First-principles data

r2SCAN+SOC gives GaAg2Ti (P6_3/mmc) a density of states within about 0.2 eV of the Fermi level of 0.634 states/eV per atom.
r2SCAN+rVV10 gives AgLaBaTe2S (Cmcm) a band centre from the valence band top (filled shells, S 3p) of -2.64 eV.
Experiment gives NiCO3 (R-3c) a refractive index of 1.721 (calcite type, at 589 nm, along c). r2SCAN+U shifted to the HSE06 gap gives calcite-type NiCO3 a refractive index at long wavelengths of 1.82, an electronic permittivity of 3.32, a refractive index at 589 nm of 1.85, a birefringence at long wavelengths of 0.223, a birefringence at 589 nm of 0.236 and a Abbe number of 46.
r2SCAN's bands fitted to HSE06's (with spin-orbit coupling) gives ZnCu2GeTeS3 (Cm) a band gap of the bands used, in HSE06 with spin-orbit coupling of 1.20 eV.
DFT-r2SCAN predicts that Ir2Y3Si2 (Pbcm) has a formation energy of -1.06 eV/atom.
DFT-r2SCAN predicts that Ta3ZrC4 (I4/mmm) has a plasma frequency of 6.96 eV, a rms Fermi velocity of 8.55 ×10⁵ m/s, a resistivity times mean free path of 8.90 ×10⁻¹⁶ Ω m², a lowest plasma frequency of 6.15 eV, a highest plasma frequency of 7.33 eV and a resistivity times mean free path along best axis of 8.21 ×10⁻¹⁶ Ω m².
DFT-r2SCAN predicts that PtSbS (P2_13) has an electrons per atom (filled shells, Pt 5d) of 8.9, a band centre from the Fermi level (filled shells, Pt 5d) of -4.12 eV, an electrons per atom (filled shells, Sb 5s) of 1.7, a band centre from the Fermi level (filled shells, Sb 5s) of -9.91 eV, an electrons per atom (filled shells, Sb 5p) of 2.9 and a band centre from the Fermi level (filled shells, Sb 5p) of -4.64 eV.
a dielectric-dependent hybrid + spin-orbit coupling predicts that the junction between PbTi0.5Sn0.5O3 and BaSn0.25Hf0.75O3 (substrate: Sr0.5Pb0.5ZrO3(001)) (remark: this method failed a lab check: barrier for electrons) has an electron barrier from the first layer into the second of 2.069 eV.
DFT-r2SCAN predicts that Zn2Sr2As3 (C2/m) has a shortest distance from Sr to its first shell of neighbours of 3.090 Å and a longest distance from Sr to its first shell of neighbours of 3.429 Å.
DFT-r2SCAN gives TiV2Cr (P4/mmm) a mean Bader charge (Ti) of 0.67 e, a mean Bader charge (V) of -0.06 e and a mean Bader charge (Cr) of -0.56 e.
DFT-r2SCAN predicts that Ga9Pd3Y2 (C2/c) has a resistivity times mean free path along worst axis of 26.3 ×10⁻¹⁶ Ω m².
Experiment gives unstrained Co3Ti (Pm-3m) a volume of 11.80 Å³/atom (diffraction). PET-OMat-S (machine-learned potential) gives L12 Co3Ti (-0.75% uniaxial strain along [111]) a volume of 11.4 Å³/atom.